Computed values

DFT (r2SCAN) gives NaPdH2 (R-3m) a density of 5.34 g/cm³, an energy above competing phases of 153 meV/atom, a cohesive energy of 2.60 eV/atom and a states at Fermi level of 0.12 per eV per atom. PBEsol+DMFT at 600 K with a fixed double counting gives NiAs-type NiBi (double counting: fixed, kelvin: 600) a magnetic ions' share of the states at the poorer edge of the gap by DMFT, taken as 0 if there is no gap or a wide band sets it of 0.0 %. PBE+D3(BJ) predicts that a Cl-on-Se substitution (next to 3 Pt) in SnPt2Se6 (C2/m) (1 in 18) has a substitution energy of 0.55 eV. hybrid DFT (HSE06) gives NaAg2PS4 (I-42m) a calculated band gap of 2.73 eV. evGW0 gives AlSiCN (P3m1) a calculated band gap of 4.55 eV. DFT (r2SCAN) predicts that UGeV2O10 (C2/c) has a density of 5.73 g/cm³, an energy above competing phases of 5 meV/atom and a cohesive energy of 5.93 eV/atom. r2SCAN+rVV10 predicts that GdAc2O4Br (P4/mmm) has a density of 7.85 g/cm³, an energy above competing phases of 113 meV/atom and a cohesive energy of 6.57 eV/atom. DFT-PBE gives Li3IrO4 (P-1) a net magnetic moment of 0.00 μB/atom. SCC-DFTB (tight binding) gives lonsdaleite Si (+3% biaxial strain in the (0001) plane) a volume of 21.3 Å³/atom. When unstrained Si (Fd-3m) is measured, the volume is 20.02 Å³/atom (300 K, diffraction). DFT (r2SCAN) predicts that Ba4Sr3Co2O10 (Immm) has a net magnetic moment of 0.00 μB/atom. DFT (r2SCAN) gives Tl2Fe3O3(AsO4)2 (C2) a volume of 16.8 Å³/atom. r2SCAN+rVV10 gives PbRu(CN)4 (P21) a lowest optical vibration at Γ of 18 cm⁻¹ and a highest vibration at Γ, with the longitudinal shift of 2249 cm⁻¹. r2SCAN+rVV10 gives CsBiO2 (C2/c) a formation energy of -1.51 eV/atom. r2SCAN+rVV10 gives PbSn2F6 (P-1) a density of 6.18 g/cm³, an energy above competing phases of 24 meV/atom and a cohesive energy of 4.18 eV/atom. r2SCAN+U gives BaNiF6 (R-3m) a calculated band gap of 2.40 eV. DFT-PBE gives a nanosheet of TiCl3 a largest spin moment on one atom of 0.847 μB. DFT-PBEsol predicts that alpha-quartz SiO2 (+1% biaxial strain in the (0001) plane) has a mean electron effective mass of 0.50 m_e. In the lab, SiO2 (amorphous) shows an electron mass of 0.5 m_e (film, tunnelling effective mass, thermally grown thin oxide, Fowler-Nordheim tunnelling). hybrid DFT (HSE06) gives Cs2KAuO (Cmcm) a calculated least direct gap of 2.31 eV. r2SCAN+rVV10 gives K2CuRhBr6 (Fm-3m) a density of 4.55 g/cm³, an energy above competing phases of 47 meV/atom and a cohesive energy of 3.11 eV/atom. DFT (r2SCAN) gives Li6MgCo2O7 (P-31m) (no spin) a calculated band gap of 2.04 eV. PET-OMat-S (machine-learned potential) gives ordered Si0.75Ge0.25O2 (C2) a volume of 15.3 Å³/atom. r2SCAN+D4 gives S8O (Cmc21) a density of 2.05 g/cm³ and an energy above competing phases of 60 meV/atom. Measurements on S8O (Pca21) find a density of 2.13 g/cm³. DFT (r2SCAN) gives In (I4/mmm) (+0.5% biaxial strain in the (110) plane) (remark: doubtful) an energy relative to the unstrained cell of 0.174 meV/atom. DFT-PBE predicts that Hf2OF6 (I4/mmm) has a density of 5.78 g/cm³, an energy above competing phases of 82 meV/atom and a cohesive energy of 6.14 eV/atom.